Computed values

compound, space group, theory, result, expt.
Al2AsS4, P4/nnc, r2SCAN, "ΘD 331 K; κph,min 0.71 W/(m K)", -
LuNiC2, Amm2, PBE0, ΘD 511 K, "LuNiC2 (monoclinic CDW superstructure, Cm): Debye temperature 500 K (single crystal, calorimetric, low temperature specific heat)"